Calculated properties

DFT-r2SCAN run on tetragonal CaPdZnGe2 [I-4m2] finished: field gradient Vzz (Ca) = 0.36 ×10²¹ V/m², field gradient's asymmetry (Ca) = 0.00, quadrupole coupling size (Ca) = 0.355 MHz, highest NQR line (Ca) = 0.076 MHz, field gradient Vzz (Zn) = -0.74 ×10²¹ V/m², field gradient's asymmetry (Zn) = 0.00
r2SCAN+U+rVV10 run on Tl4VCl7 [C2/m] finished: energy above hull = 40 meV/atom, density = 5.42 g/cm³, formation energy with spin-orbit coupling = -1.196 eV/atom
PET-OMat-S+D3(BJ) (machine-learned potential) run on rhombohedral SrThBr6 [R-3], -2% (0001) biaxial strain finished: volume = 35.6 Å³/atom
DFT-r2SCAN run on orthorhombic VNiPt [Pmmn] finished: mean interband ε2 from 800 to 2500 nm = 36
DFT-HSE06 run on tellurium substituted for germanium or silicon at the interface of Si0.5Ge0.5 grown on Si(001), sheet concentration of 1.69×10¹⁴ atoms/cm² (remark: the alloy is an ordered stand-in) finished: segregation energy (from the interior of Si) = -0.04 eV, segregation energy (from the interior of Si0.5Ge0.5) = -0.07 eV, partition energy (inside Si0.5Ge0.5 less inside Si) = 0.04 eV
r2SCAN+U run on CsRb2CeCl6 [P21/c] finished: field gradient Vzz (Cs) = -5.48 ×10²¹ V/m², field gradient's asymmetry (Cs) = 0.46, quadrupole coupling size (Cs) = 0.454 MHz, highest NQR line (Cs) = 0.095 MHz, field gradient Vzz (Rb) = 2.81 ×10²¹ V/m², field gradient's asymmetry (Rb) = 0.59
MACE-MPA-0 (machine-learned potential) run on Ga5N4P [I-4m2] finished: elastic constant C44 = 72.40 GPa, Poisson's ratio (Hill average) = 0.271, Vickers hardness (empirical estimate) = 9.093 GPa, longitudinal speed of sound in a polycrystal = 5.920 km/s, transverse speed of sound in a polycrystal = 3.320 km/s, elastic Debye temperature = 465.0 K
DFT-r2SCAN run on tetragonal Sc2NiAg [P4/mmm] finished: wavelength (dip in reflectance) = 500 nm, reflectance (dip in reflectance) = 34 %
r2SCAN+U run on tetragonal Ca3Fe2O6 [I4/mmm] finished: electron effective mass = 1.40 m_e
DFT-HSE06 run on cubic Sc2O3 [Ia-3], Si on Sc's site next to Si on Sc's site finished: metastable transition level above valence band (-1/-2) = 4.86 eV, metastable transition level below conduction band (-1/-2) = 0.84 eV
DFT-r2SCAN run on trigonal Ba3GaSb2O9 [P-3m1] finished: formation energy = -2.34 eV/atom
DFT-r2SCAN run on tetragonal HfZr2Ru5B2 [P4/mbm] finished: electrons per atom (filled shells, B 2p) = 2.4, band centre from the Fermi level (filled shells, B 2p) = -3.91 eV
r2SCAN+rVV10 run on Cm ScAl3N4(010) [wurtzite (11-20)] on R-3m Ba3V2O8(0001) finished: work of separation = 0.903 J/m², shortest distance across = 1.88 Å, interface dipole = 2.25 eV
r2SCAN+rVV10 with HSE06 band edges run on rhombohedral MgGeTe2 [R-3m], Ga_Ge center (remark: further charges may be stable) finished: transition level above valence band (+1/-1) = 0.30 eV, transition level below conduction band (+1/-1) = 0.33 eV
DFT-r2SCAN run on monoclinic Au8InGe2 [C2/m] finished: quadrupole coupling size (Ge) = 13.8 MHz, highest NQR line (Ge) = 2.26 MHz
DFT-r2SCAN run on monoclinic Yb2RhIrO6 [C2/m] finished: electrons per atom (filled shells, Ir 5d) = 7.0, band centre from the Fermi level (filled shells, Ir 5d) = -3.26 eV, electrons per atom (filled shells, O 2p) = 4.9, band centre from the Fermi level (filled shells, O 2p) = -4.66 eV
DFT-r2SCAN run on monoclinic Ba8Au5 [C2/m] finished: states at Fermi level with spin-orbit coupling = 0.86 per eV per atom
DFT-r2SCAN run on NaCd2GaSe2S2 [Fmm2] finished: electron effective mass = 0.18 m_e
PBEsol+D3(BJ)-ATM run on tetragonal SrCuGaN [P4/nmm] finished: formation energy = -0.50 eV/atom
HSEsol run on wurtzstannite copper cadmium germanium sulfide finished: calculated least direct gap = 1.74 eV, density = 4.71 g/cm³, energy above competing phases = -19 meV/atom [experimental value: band gap = 2.05 eV (orthorhombic wurtzite-like, quoted from earlier experiment), density = 4.6067 g/cm³ (orthorhombic, X-ray density)]
r2SCAN+rVV10 run on hexagonal WMoS4 [P-6m2] finished: gap slope with pressure = -33.6 meV/GPa, calculated gap slope with log volume = 1.37 eV, calculated least direct gap slope with log volume = -1.00 eV, hydrostatic bulk modulus = 40.9 GPa
DFT-r2SCAN run on monoclinic Ba4Sn5Ge2 [P2/m] finished: mean Bader charge (Ba) = 1.22 e, mean Bader charge (Sn) = -0.66 e, mean Bader charge (Ge) = -0.79 e
DFT-r2SCAN run on NiZnSi [Pnma] finished: states at the Fermi level = 0.28 per eV per atom
DFT-HSE06 run on monoclinic Na2ScCrS4 [P2/m] finished: calculated band gap = 2.37 eV
DFT-r2SCAN run on orthorhombic Sc5Mg6Zr [Cmmm] finished: states at the Fermi level = 0.88 per eV per atom
DFT-r2SCAN run on trigonal MgBe5S2Te4 [P3m1], -1.5% [0001] uniaxial strain finished: lowest optical phonon at the zone centre (negative if imaginary) = 31.00 cm⁻¹
DFT-r2SCAN run on orthorhombic La2In5Ga [Amm2] finished: reflectance (450 nm) = 55 %, reflectance (550 nm) = 67 %, reflectance (633 nm) = 69 %, reflectance (650 nm) = 70 %
DFT-r2SCAN run on tetragonal CoAlGe [P4/nmm] finished: formation energy = -0.26 eV/atom
DFT-r2SCAN run on tetragonal Ba2Ga3Al4Ge [P-4m2] finished: permittivity at 633 nm (ε1) = 5.3, permittivity at 633 nm (ε2) = 28
DFT-r2SCAN run on tetragonal SrNi2GaSi [P4/nmm] finished: formation energy = -0.47 eV/atom
r2SCAN+rVV10 run on orthorhombic Ba2AuGaTe5 [Cmc21] finished: electrons per atom (filled shells, Ba 5p) = 6.0, band centre from the Fermi level (filled shells, Ba 5p) = -14.07 eV, electrons per atom (filled shells, Au 5d) = 9.7, band centre from the Fermi level (filled shells, Au 5d) = -4.56 eV, electrons per atom (filled shells, Ga 4s) = 1.2, band centre from the Fermi level (filled shells, Ga 4s) = -7.58 eV
r2SCAN+rVV10 run on SrLaAsSe [R3m] finished: formation energy = -2.05 eV/atom